Computed values

Crystal & Symmetry & Case & Theory & Remark & Result & experiment \\
\hline
Nb2CuCS2 & #156 & - & DFT-LDA & - & density of states N(E) averaged over approximately E_F ± 0.2 eV 0.277 states/eV per atom & - \\
Y6NiPt & #26 & - & r2SCAN meta-GGA & - & mean Bader charge on yttrium atoms 0.94 e; mean Bader charge on nickel atoms -2.67 e; mean Bader charge on platinum atoms -2.99 e & - \\
KPbCuCl6 & #5 & - & HSE06 hybrid DFT & - & calculated smallest valence-to-conduction band separation at the same k-point 1.01 eV; calculated fundamental gap including spin–orbit effects 0.87 eV & - \\
Au4In7Cu & P-43m & - & PET-OMAD-S (machine-learned potential) & - & polycrystalline longitudinal sound velocity 2.890 km/s; polycrystalline shear wave velocity 0.981 km/s; Debye temperature from elastic constants 118.0 K & - \\
Sc2ZnSiO6 & #146 & - & rigid-ion Morse (force field) & - & K_0 162 GPa & - \\
ZrVNbN3 & #156 & - & MACE-MPA-0 (machine-learned potential) & - & shear modulus (VRH average) 92.49 GPa; polycrystalline Young's modulus (Hill) 246.7 GPa; c11 372.6 GPa; c12 182.5 GPa; c13 201.3 GPa; c33 312.0 GPa & - \\
K3NpO2F5 & #141 & - & r2SCAN meta-GGA & - & heat of formation -3.20 eV atom⁻¹ & - \\
Ba2In2P2O & #139 & - & MACE-MPA-0 (machine-learned potential) & - & lowest ω_opt(Γ) (< 0 if imaginary) -61.30 cm⁻¹ & - \\
TlHfH2Cl8 & #12 & - & r2SCAN+rVV10 & - & fraction of daylight transmitted by a 10-nm-thick film 92 %; spectral width of the hyperbolic regime 1.12 eV; average imaginary part of the interband relative permittivity (800–2500 nm) 0.05 & - \\
O3-NaTiO2 & #166 & - & r2SCAN, from the optical spectrum & - & ħω_p (Drude) 2.38 eV & - \\
Sc6Co5Al7 & #193 & - & r2SCAN meta-GGA & - & heat of formation -0.51 eV atom⁻¹ & - \\
orthorhombic FeAl3Si2 (001) on a Pu2C3-type yttrium sesquicarbide (100) substrate & - & - & r2SCAN+rVV10 & - & interface separation energy 2.27 J/m^2; d_min (film–substrate) 2.08 Å; contact potential difference Φ(film) − Φ(substrate) 1.79 eV & - \\
Cu2CdO4 & #88 & - & r2SCAN meta-GGA & - & nearest-neighbour bond length d(Cu–O) 1.83 Å; nearest-neighbour bond length d(Cd–O) 2.39 Å & - \\
La2WO6 & Pbca & - & r2SCAN meta-GGA & - & EFG V_zz (W) 32.3 ×10²¹ V/m²; quadrupole asymmetry parameter for tungsten 0.99 & - \\
BaZnO2 & #63 & - & r2SCAN meta-GGA & - & average volume per atom 15.5 A^3/atom & BaZnO2 (P3121): volume = 17.00 Å³/atom (diffraction) \\
Sr2PdPtBi2 & #7 & - & MACE-MPA-0 (machine-learned potential) & - & heat of formation -0.73 eV atom⁻¹ & - \\
Ag2CdSiSeS3 & #8 & - & r2SCAN meta-GGA & - & vibrational frequency with the highest IR intensity 471 cm⁻¹; intensity of the strongest IR band 649 km/mol; summed IR intensity ΣI_IR 2392 km/mol; highest longitudinal-optic (LO) polar mode frequency 525 cm⁻¹ & - \\
orthorhombic perovskite YScO3 & - & +0.5% uniaxial deformation along [100] & SevenNet-0+D3(BJ) (machine-learned potential) & - & total energy per atom referenced to zero strain 0.220 meV/atom; stress along the uniaxial loading direction (positive for tension) 1.147 GPa & - \\
MnCo2Sn & #225 & sheared by +2.25% between the [110] and [001] axes & PET-OMat-S (machine-learned potential) & - & lowest ω_opt(Γ) (< 0 if imaginary) 198.3 cm⁻¹ & - \\
HfZr2Pd4Sb4 & I-42m & - & r2SCAN meta-GGA & - & mean force-constant self-term for Hf 174 N/m; mean force-constant self-term for Zr 172 N/m; mean force-constant self-term for Pd 146 N/m; mean force-constant self-term for Sb 146 N/m & - \\
Ca2La4As3N2 & I4/mmm & - & r2SCAN+rVV10 & - & nearest-neighbour bond length d(Ca–N) 2.33 Å; nearest-neighbour bond length d(La–N) 2.46 Å; nearest-neighbour bond length d(Ca–As) 2.94 Å; nearest-neighbour bond length d(La–As) 3.20 Å & - \\
Cu5Ag3 & #123 & - & r2SCAN meta-GGA & - & plasma frequency ω_p 8.59 eV; v_F,rms 11.7 ×10⁵ m/s; ρλ 7.95 ×10⁻¹⁶ Ω m²; minimum plasma frequency 8.31 eV; maximum plasma frequency 8.73 eV; ρλ along the most favorable axis 7.51 ×10⁻¹⁶ Ω m² & - \\
Rh3Ir & #123 & - & r2SCAN meta-GGA & - & Fermi-level DOS projected onto Rh 4d orbitals (per eV per Rh atom) 1.16; Fermi-level DOS projected onto Ir 5d orbitals (per eV per Ir atom) 0.87 & - \\
YCuSnSe2S & #63 & free holes & HSE06 + spin-orbit coupling & - & Seebeck coefficient at 900 K and a carrier concentration of 1e+18 cm⁻³ 733 uV/K; Seebeck coefficient at 900 K and a carrier concentration of 1e+19 cm⁻³ 536 uV/K; Seebeck coefficient at 900 K and a carrier concentration of 1e+20 cm⁻³ 342 uV/K; Seebeck coefficient at 900 K and a carrier concentration of 1e+21 cm⁻³ 160 uV/K & - \\
N-ended ditantalum nitride (0001)–iridium (111) interface & - & - & r2SCAN+rVV10 & this method failed its lab check & work of interfacial separation per unit area 2.48 J/m^2; effective work of adhesion min(W_sep, 2γ_metal) 2.48 J/m^2; Young–Dupré contact angle 98 degrees & - \\
BaSbAsO6 & #149 & - & OFR2 & doubtful & hole effective mass (harmonic mean over directions) 3.345 m_e & - \\
Nb2VTe2Se4 & #156 & - & r2SCAN+rVV10 & - & heat of formation -0.79 eV atom⁻¹ & - \\
CsAgMnTe3 & #11 & - & r2SCAN+rVV10 & - & per-atom electron population of the occupied Te(5s) states 1.9; centroid of the occupied Te 5s PDOS (E_F = 0) -11.21 eV; per-atom electron population of the occupied Te(5p) states 4.7; centroid of the occupied Te 5p PDOS (E_F = 0) -2.62 eV & - \\
Mg3TiAu4 & #47 & - & r2SCAN meta-GGA & - & modulus of the Ti atomic spin moment with SO coupling 0.81 μB & - \\
I4/mmm Ba2ZrS4(001) on P21/c TaON(100) & - & - & r2SCAN+rVV10 with HSE06 band edges & - & ΔE_v (film relative to the substrate) 1.20 eV; ΔE_c (film relative to the substrate) -0.517 eV & - \\
ZrSi2S6 & P2/m & - & r2SCAN+rVV10 & - & heat of formation -1.08 eV atom⁻¹ & - \\
LaAlSi2 & #164 & - & r2SCAN meta-GGA & doubtful & lowest ω_opt(Γ) (< 0 if imaginary) 82.23 cm⁻¹ & - \\